Measured properties

compound	unit cell volume (measured) [Å³]
BaNaGaSe3 (Pnma, 48 atoms per cell, 296 K, diffraction)	1348
Ba2GdInTe5 (Cmc21, 36 atoms per cell, 153 K, diffraction)	1271
Hg2Mg2F6S (pyrochlore, Fd-3m, Z = 8)	1224
CaCuSi4O10 (P4/ncc, Z = 4, 298 K, diffraction)	805.8
La3Ga4Cl (I4/mcm, 32 atoms per cell, 293 K, diffraction)	763.2
DyCuAl (P-62m, 9 atoms per cell, polycrystal, 300 K, X-ray powder diffraction)	172.2
ErFe4Ge2 (ZrFe4Si2 type, P42/mnm, 14 atoms per cell)	200.8
Sm2GeB2O8 (Pbcn, Z = 4, 293 K, diffraction)	567.3